hybrid DFT (HSE06) predicts that sodium substituting for magnesium next to scandium substituting for magnesium (Na_Mg–Sc_Mg) in rock-salt MgO (remark: at or just beyond a band edge in HSE06) has an acceptor level (0/-1) above Ev of 6.66 eV and an acceptor level (0/-1) below Ec of -0.12 eV.
DFT (r2SCAN) gives the (010) surface of Ni5Ga3 in Cmmm (ending in half a plane of Ni over Ga) an outward relaxation of surface Ni atoms relative to the slab center of -0.29 Å.
MACE-MPA-0 (machine-learned potential) gives Co2Ir in Fd-3m (remark: without LO-TO splitting) an ω_max(Γ) of 349 1/cm.
r2SCAN+U+rVV10 gives CsAgCo2Cl6 in C2/c a convex hull distance ΔE_hull of 60 meV per atom and a mass per unit volume of 3.49 g/cm^3.
r2SCAN+rVV10 predicts that C6H14Cl2N2O2Pt in Pc has a spin-orbit-corrected cohesive energy E_coh of 4.04 eV atom⁻¹.
r2SCAN shifted to the HSE06 gap gives Sm2SeO6 in P2_1/c a refractive index extrapolated to infinite wavelength of 1.93, an ε∞ of 3.74, a 589 nm refractive index of 1.96, a long-wavelength birefringence of 0.033, a 589 nm birefringence of 0.034 and an Abbe number of 48.
DFT (r2SCAN) predicts that CuPd2Sn in Fm-3m has a lowest zone-center optical phonon frequency (negative if imaginary) of 123.3 1/cm.
DFT (r2SCAN) predicts that Au4AgSr2Si3 in P-4m2 has a D(EF) with spin-orbit interaction of 0.33 per eV per atom.
DFT (r2SCAN) gives Pt3Ba4Ge in Pmm2 an absorption cross section per unit volume of a small sphere in water from 400 to 700 nm of 15 μm²/μm³ and an absorption cross section per unit volume of a small sphere in water from 700 to 1350 nm of 5.8 μm²/μm³.
r2SCAN+rVV10 gives Pu2ScLi3Te6 in C2/m a first-neighbor distance r(Sc–Te) of 2.96 Å, a first-neighbor distance r(Li–Te) of 2.98 Å and a first-neighbor distance r(Pu–Te) of 3.11 Å.
r2SCAN+rVV10 gives Pt(111) deposited on AlF3(11−20) (rhombohedral trifluoride structure) (remark: this method failed a lab check: a work of adhesion's change between two substrates) a reversible work per unit area to separate the interface into two free surfaces of 0.280 J/m2, a work of adhesion Wad (at most 2γ_metal) of 0.283 J/m2 and a Young's contact angle of 150 °.
HSE06 + spin-orbit coupling gives ZnMg2N2 in I4/mmm a σa/τ (undoped, 900 K) of 0.0080 ×10¹⁸ per Ω m s and an intrinsic c-axis conductivity per unit relaxation time (σc/τ) at T = 900 K of 0.0063 ×10¹⁸ per Ω m s.
r2SCAN+rVV10 and PBEsol gives CuGd2KSe4 in Cmcm a frequency of the strongest IR mode of 167 1/cm, an infrared intensity IIR of the strongest IR-active phonon of 344 km/mol, a total IR intensity of 1690 km/mol and an ωLO,max of 214 1/cm.
DFT (r2SCAN) predicts that the crystalline Nb/a-HfO2 interface, with 4.5 interfacial O atoms per nm² (remark: a learned potential made the glass) has a separated-electrode WF of 4.776 eV and an unrelaxed interfacial separation energy per unit area of 2.637 J/m2.
DFT (r2SCAN) predicts that ZnPtPd in Pm has a Fermi-level density of states of 0.39 per eV per atom.
DFT (r2SCAN) predicts that V2MoMn in F-43m has a lowest zone-center optical phonon frequency (negative if imaginary) of 252.7 1/cm.
diffusion Monte Carlo on cohesion (with LDA's fixed nodes) gives SrSb2B2O7 in R32 an atomisation energy per atom calculated with diffusion QMC of 5.46 eV atom⁻¹.
HSE06 + spin-orbit coupling predicts that positive charge carriers (holes) in BaCl2·H2O in Pnma has a (PF/τ)_max (300 K) of 5.2 ×10¹⁰ W/(m K² s), a (PF/τ)_max (600 K) of 10 ×10¹⁰ W/(m K² s) and a (PF/τ)_max (900 K) of 13 ×10¹⁰ W/(m K² s).
r2SCAN+rVV10 with HSE06 band edges predicts that oxygen substituting for nitrogen (O_N) in C28H16Cu2FeN12 in P-1 (2i site at (0.2, 0.79, 0.02), in equilibrium with the host's decomposition products) has a formation energy (EF = Eg/2) of 1.88 eV.
DFT (r2SCAN) gives Ga2Zn15Y2 in R-3m a lightness (L*) of 84, a color coordinate a* of 0.00, a CIELAB b* (+ yellow, − blue) of -5 and a CIELAB chroma of 5.
DFT (r2SCAN) predicts that PtSiO4 in P-3 has a theoretical E_gap of 1.91 eV.
BLYP gives cubic NbC (+3.6% [110]/[001] shear strain) a theoretical E_gap of 0.00 eV. When unstrained NbC (Fm-3m) is measured, the band gap is 0 eV (a metal, no gap).
DFT (r2SCAN) predicts that LaPd3B in P4mm has a plasma energy of 3.44 eV, a root-mean-square Fermi velocity of 6.37 ×10⁵ m/s, an interconnect figure of merit ρλ of 30.5 ×10⁻¹⁶ Ω m², a minimum plasma energy ħω_p of 3.10 eV, a largest principal plasma frequency of 3.60 eV and a resistivity–mean free path product along the best axis of 27.8 ×10⁻¹⁶ Ω m².
DFT (r2SCAN) predicts that Sc2BaSb2O in P4/mmm has an Eliashberg coupling constant λ of 0.16, a share of the total EPC constant due to the three lowest-frequency phonon branches of 7 %, a superconducting critical temperature Tc of 0.00 K, a superconducting Tc from anisotropic theory of 0.00 K, a γ (with electron-phonon mass enhancement) of 2.3 mJ/(K² mol of formula units) and a density of states at the Fermi level for both spins of 0.14 per eV per atom.
PET-OMat-S (machine-learned potential) predicts that ZnPdPtHf in I-4m2 has a G_Hill of 41.09 GPa, an E_Hill of 113.8 GPa, a C11 of 172.9 GPa, a C12 of 153.8 GPa, a C13 of 155.4 GPa and a C33 of 237.4 GPa.
DFT (r2SCAN) predicts that In4Pt4Mg3 in Immm has an absorptive part of the interband relative permittivity at 0.5 eV of 98, an absorptive part of the interband relative permittivity at 0.75 eV of 86, an absorptive part of the interband relative permittivity at 1 eV of 43, an absorptive part of the interband relative permittivity at 1.25 eV of 32, an absorptive part of the interband relative permittivity at 1.5 eV of 28 and an absorptive part of the interband relative permittivity at 2 eV of 15.
r2SCAN+U predicts that CoBi2O5 in C2/c has a mean Bader charge on bismuth atoms of 2.11 e, a mean Bader charge on cobalt atoms of 1.64 e and a mean Bader charge on oxygen atoms of -1.17 e.
r2SCAN+rVV10 gives K2MgGeSe4 in I-42m a bulk/shear modulus ratio of 1.65, a speed of longitudinal sound waves of 3.59 km/s, a shear sound velocity of 2.08 km/s, an average acoustic velocity of 2.30 km/s, a θD of 231 K and a minimum lattice contribution to the thermal conductivity of 0.49 W/m·K.
DFT (r2SCAN) predicts that CaCu4O3 in P-1 has a mass per unit volume of 5.34 g/cm^3, an energy relative to competing phases of 124 meV per atom and a cohesive energy per atom of 4.35 eV atom⁻¹.
HSE06 + spin-orbit coupling gives the In0.5Ga0.5As–In0.0625Al0.9375As heterointerface grown on InP(001) an electron barrier from the first layer into the second layer of 0.640 eV, a hole barrier from the first layer into the second layer of 0.368 eV, a theoretical Eg(first layer) of 0.652 eV and a theoretical Eg(second layer) of 1.66 eV.
GW (G0W0 from r2SCAN) predicts that MoNaRb2F6 in Fm-3m has a theoretical E_gap of 6.33 eV.
DFT (r2SCAN) gives o-P2O5 (T = 600 K) a frequency at 50% cumulative lattice thermal conductivity for 100 nm grains of 183 1/cm.